Simulation summary

orthorhombic Ga₂NiCa (Cmcm, orthorhombic) by r2SCAN meta-GGA => net magnetization 0.0 μB per atom
NbNiB (Pnma) by r2SCAN meta-GGA => V/N 11 Å³ per atom [lab value: NbNiB (Cmcm): volume = 11.41 Å³/atom (diffraction)]
6H-CdI₂ (P3̄m1, trigonal), nanosheet, 2 layers by PBE+D3(BJ) => energy of cleavage 0.2 J m-2
ThGeO4 (I41/a) by r2SCAN, averaged at 300 K => average hole effective mass 3.19 m0
rock-salt YAs (Fm3̄m, cubic) by GGA-PBE => mean density of states in a window of roughly ±0.2 eV centred on EF 0.111 states/eV per atom, shear modulus (VRH average) 51.31 GPa, VRH Young's modulus 125.9 GPa, stiffness matrix element C11 180.5 GPa, stiffness matrix element C12 25.12 GPa, stiffness matrix element C44 38.64 GPa
hexagonal La₂O₃ (P6₃/mmc, hexagonal) by r2SCAN meta-GGA => theoretical Eg 4.2 eV [lab value: La2O3 (hexagonal, P-3m1): band gap = 5.8 eV]
ZnThWO6 (Cm) by r2SCAN meta-GGA => theoretical Eg 2.5 eV
hexagonal RhCo (P6₃/mmc, hexagonal) by GGA-PBEsol => mass per unit volume 10.99 g/cm³, D(EF) 1.24 per eV per atom
monoclinic RhNiO₄ (P2/m, monoclinic), double counting: following, kelvin: 600 by PBEsol+DMFT at 600 K, paramagnetic => paramagnetic DMFT band gap 0.0 eV, m*/m_DFT from DMFT 1.7, Sommerfeld coefficient γ per formula unit from DMFT 21.2 mJ/(mol K²), max. long-lived local moment mz (DMFT, PM phase) 0.5 μ_B, largest instantaneous local magnetic moment along one axis from DMFT 1.48 μ_B
cubic Re₂NbSb (Fm3̄m, cubic) by r2SCAN+rVV10 => mass per unit volume 14.90 g/cm³, E_coh per atom 6.23 eV/atom, D(EF) 0.238 per eV per atom
hexagonal ZnCu₂Th₂Ge (P6̄m2, hexagonal) by r2SCAN meta-GGA => theoretical Eg 0.0 eV
triclinic Sn₂InRbSe₆ (P1, triclinic), element: Rb by PBEsol, harmonic => softest optical mode frequency at q = 0 in GGA-PBEsol (negative if unstable) 34 cm-1, PBEsol maximum zone-center phonon frequency without the nonanalytic term 240 cm-1, PBEsol-calculated frequency of the lowest-lying cell-doubling phonon (negative for an unstable mode) 18 cm-1, ω_max (PBEsol phonons) 250 cm-1, mean vibrational frequency calculated with the PBEsol functional 118 cm-1, PBEsol first phonon gap edge ratio (upper/lower, 1 if gapless) 1.59
monoclinic NiSO₄·H₂O (C2/c, monoclinic) by GGA-PBE => mass per unit volume 3.21 g/cm³, E_compound − E_competing phases -30 meV/atom, E_coh per atom 4.22 eV/atom [lab value: density = 3.357 g/cm³ (monoclinic, 293 K, X-ray density, powder X-ray diffraction)]
hexagonal InTe (P6̄m2, hexagonal), nanosheet, 1 layer by LDA (VWN) => average electron effective mass 0.13 m0
monoclinic Mg₆SiSb₂Te (P2₁, monoclinic) by GGA-PBE => formation energy per atom -0.4 eV/atom
monoclinic NaSbO₂ (C2/c, monoclinic) by r2SCAN meta-GGA => V/N 15 Å³ per atom
ZrSiSe (P4/nmm) by r2SCAN+rVV10 => formation energy per atom -1.2 eV/atom
rock-salt RbBr (Fm3̄m, cubic), at 1.5 GPa by GGA-PBE => shear modulus (VRH average) 7.44 GPa, VRH Young's modulus 19.73 GPa, stiffness matrix element C11 44.84 GPa, stiffness matrix element C12 6.02 GPa, stiffness matrix element C44 3.40 GPa [lab value: RbBr (Fm-3m) at ambient pressure: C44 = 3.86 GPa (single crystal, 220 K); RbBr (NaCl structure, Fm-3m) at ambient pressure: shear modulus = 6.46 GPa (polycrystal, 298 K, Voigt-Reuss-Hill average of single-crystal constants, from single-crystal elastic constants), Young's modulus = 16.71 GPa (polycrystal, 298 K, Voigt-Reuss-Hill average of single-crystal constants, from single-crystal elastic constants); RbBr (cubic, Fm-3m) at ambient pressure: C11 = 31.52 GPa (single crystal, 300 K), C12 = 5 GPa (single crystal, 300 K)]
Mg2Cd3Zn3O8 (P3m1) by SevenNet-0 (machine-learned potential) => bulk modulus K 107 GPa
cubic InTi₃H (Pm3̄m, cubic) by r2SCAN meta-GGA => formation energy per atom -0.3 eV/atom
Sm2ZrN3 (C2/m) by GGA-PBE (remark: 4f levels left out) => theoretical Eg 0.0 eV
hexagonal TaAlC₂ (P6₃mc, hexagonal) by PBE0 => theoretical Eg 2.1 eV
cubic AlP by GGA-PBE => harmonic mean of the directional hole effective masses 0.346 m0
cubic ordered Mg₀.₅Cd₀.₅Ag (Fm3̄m, cubic) by GGA-PBEsol => V/N 18 Å³ per atom [lab value: volume = 18.29 Å³/atom (diffraction)]